Reported measurements

In the laboratory, NaF (Fm-3m, 8 atoms per cell, 298 K) shows a volume of the unit cell of 99.25 Å³.
In the laboratory, SrMoO3 (perovskite, Pm-3m, Z = 1) shows a volume of the unit cell of 63.04 Å³.
According to lab measurements, Nb3Rh (A15, Pm-3n, Z = 2, quenched from 1000 C, X-ray diffraction) has a volume of the unit cell of 133.8 Å³.
According to lab measurements, NiN2O6 (Pa-3, 36 atoms per cell, diffraction) has a volume of the unit cell of 390.6 Å³.
In the laboratory, KY2CuS4 (Cmcm, Z = 4, 153 K, X-ray diffraction) shows a volume of the unit cell of 720 Å³.
According to lab measurements, Sr(GaH)2 (P-3m1, 5 atoms per cell) has a volume of the unit cell of 78.54 Å³.
According to lab measurements, UB2Os3 (P6/mmm, Z = 1, diffraction) has a volume of the unit cell of 78.62 Å³.
In the laboratory, PbLi (bcc, Pm-3m, 2 atoms per cell, 544 K, X-ray diffraction) shows a volume of the unit cell of 45.55 Å³.
According to lab measurements, LiMn2O4 (Fd-3m, 56 atoms per cell, powder, X-ray Rietveld refinement) has a volume of the unit cell of 558.7 Å³.
According to lab measurements, SrHfO3 (E2_1 (perovskite type), Pm-3m, Z = 1, listed as cubic, diffraction) has a volume of the unit cell of 67.92 Å³.
According to lab measurements, HfBe2 (AlB2 type, P6/mmm, Z = 1) has a volume of the unit cell of 39.23 Å³.
According to lab measurements, Ca5(PO4)3F (hexagonal, P63/m, Z = 2) has a volume of the unit cell of 523.2 Å³.
According to lab measurements, Cs2TlAgBr6 (Fm-3m, Z = 4) has a volume of the unit cell of 1360 Å³.
In the laboratory, Cs4PbI6 (R-3c, hexagonal axes, 66 atoms per cell, powder X-ray diffraction) shows a volume of the unit cell of 3359 Å³.
In the laboratory, Cs2PtBr6 (K2PtCl6 type, Fm-3m, Z = 4) shows a volume of the unit cell of 1208 Å³.
In the laboratory, Ni5P4 (Ni5P4 type, P63mc, Z = 4, annealed at 700 C, with NiP2, X-ray diffraction) shows a volume of the unit cell of 438.9 Å³.
In the laboratory, C7H5Br2NO2 (P-1, Z = 2, 293 K, diffraction) shows a volume of the unit cell of 420 Å³.
According to lab measurements, NaIn (cubic, Fd-3m, Z = 8) has a volume of the unit cell of 391.4 Å³.
According to lab measurements, K3Zn2F7 (I4/mmm, 24 atoms per cell, diffraction) has a volume of the unit cell of 350.3 Å³.
In the laboratory, CeTl (CsCl type, Pm-3m, Z = 1) shows a volume of the unit cell of 58.86 Å³.
In the laboratory, Sn (white tin (tetragonal), I41/amd, 4 atoms per cell) shows a volume of the unit cell of 107 Å³.
According to lab measurements, Ge (Fd-3m, 8 atoms per cell, diffraction) has a volume of the unit cell of 181.1 Å³.
According to lab measurements, Ba2NiMoO6 (Fm-3m, Z = 4, diffraction) has a volume of the unit cell of 521.4 Å³.
According to lab measurements, InPH5NO5 (P43212, 104 atoms per cell, diffraction) has a volume of the unit cell of 989.4 Å³.